## Zn2NBr (Pna21, Z = 4, 293 K, X-ray diffraction)
Experimental results
conventional cell volume: 290.1 Å³, or 18.13 Å³ per atom

## SrH3C3O7 (P21/c, 56 atoms per cell, diffraction)
Experimental results
conventional cell volume: 613.2 Å³, or 10.95 Å³ per atom

## RbIO4 (scheelite type, I41/a, Z = 4)
Experimental results
conventional cell volume: 445.9 Å³, or 18.58 Å³ per atom

## Rb2KMnF6 (tetragonal distorted elpasolite, I4/mmm, Z = 2)
Experimental results
conventional cell volume: 341 Å³, or 17.05 Å³ per atom